DFT results

Formula	Symmetry	System	Method	Result	lab value
La4Cu3O4S4	I-42m	-	DFT-r2SCAN	width of hyperbolic range 0.13 eV; mean interband ε2 from 800 to 2500 nm 0.26	-
CdCu$_2$GeTeSe$_3$	Cm	temperature: 300 K	r²SCAN+rVV10	lattice thermal conductivity 3.7 W/(m K); isotopically pure lattice thermal conductivity 3.7 W/(m K); lattice thermal conductivity in 100 nm grains 1.8 W/(m K); lattice thermal diffusivity 2.2 mm²/s; isochoric heat capacity 1.65 MJ/(m³ K); heat capacity weighted anharmonic linewidth percent of frequency 3.2	-
Zr-Pd-Mg compound ZrPd$_2$Mg	P6$_3$/mmc	-	DFT-HSE06	calculated band gap 0.00 eV	-
CaMnC$_2$O$_6$	R-3	-	r²SCAN+U	mean Bader basin volume (Ca) 11.9 Å³; mean Bader basin volume (Mn) 10.0 Å³; mean Bader basin volume (C) 3.1 Å³; mean Bader basin volume (O) 14.0 Å³	-
SrCa$_2$PbTe$_4$ (strontium calcium lead telluride)	P2/m	-	PET-MAD-S 1.6 (machine-learned potential)	formation energy -1.60 eV/atom	-
Li2In2SiSe6	Cc	-	r²SCAN+rVV10	volume 25.2 Å³/atom	volume 25.07 Å³/atom (296 K, diffraction)
Ru-Rh-Pt compound RuRh$_2$Pt$_2$	Immm	-	DFT-r2SCAN	bulk modulus 289 GPa	-
Ti-Zr-In-Ga compound TiZrInGa	P4mm	-	DFT-PBEsol	volume 18.2 Å³/atom	-
Zr$_3$Al$_3$Si$_2$ (zirconium aluminum silicide)	P-62m	-	DFT-r2SCAN	absorption of a small sphere in water (400 to 700 nm) 11 μm²/μm³; absorption of a small sphere in water (700 to 1350 nm) 4.4 μm²/μm³	-
Y-Mg-Pt compound Y$_3$Mg$_4$Pt$_4$	Immm	-	DFT-r2SCAN	electrons per atom (filled shells, Y 4d) 2.1; band centre from the Fermi level (filled shells, Y 4d) -2.63 eV; electrons per atom (filled shells, Pt 5d) 9.3; band centre from the Fermi level (filled shells, Pt 5d) -3.42 eV	-
RbBiMn$_2$Cl$_8$ (rubidium bismuth manganese chloride)	P-1	-	r²SCAN+U+rVV10	electron effective mass 2.30 m_e	-
C18H20CuN2O10S2	P-1	-	r²SCAN+rVV10 shifted to the HSE06 gap	refractive index at 589 nm (at 31° from b) 1.52; refractive index at 589 nm (nearly perpendicular to the bc plane) 1.83; refractive index at 589 nm (at 17° from c) 1.89	-
NiScAlO$_4$ (nickel scandium aluminum oxide)	Imma	-	r²SCAN+U and HSE06	static dielectric constant 10.7	-
Zr-Cu-Zn compound Zr$_3$Cu$_2$Zn	P4/mmm	-	DFT-r2SCAN	electrons per atom (filled shells, Zr 4d) 3.3; band centre from the Fermi level (filled shells, Zr 4d) -1.85 eV; electrons per atom (filled shells, Cu 3d) 9.6; band centre from the Fermi level (filled shells, Cu 3d) -3.33 eV; electrons per atom (filled shells, Zn 3d) 9.9; band centre from the Fermi level (filled shells, Zn 3d) -7.25 eV	-
AuGaO$_2$ (gold gallium oxide)	P6$_3$/mmc	-	DFT-r2SCAN	vibrational free energy (50 K) 59 meV/atom; vibrational free energy (100 K) 57 meV/atom; vibrational free energy (200 K) 45 meV/atom; vibrational free energy (298 K) 26 meV/atom; vibrational free energy (600 K) -72 meV/atom; vibrational free energy (1000 K) -257 meV/atom	-
Rh-In compound Rh$_5$In$_3$	Cmmm	-	DFT-r2SCAN	plasma frequency 3.52 eV; rms Fermi velocity 3.39 ×10⁵ m/s; resistivity times mean free path 14.6 ×10⁻¹⁶ Ω m²; lowest plasma frequency 3.35 eV; highest plasma frequency 3.72 eV; resistivity times mean free path along best axis 13.6 ×10⁻¹⁶ Ω m²	-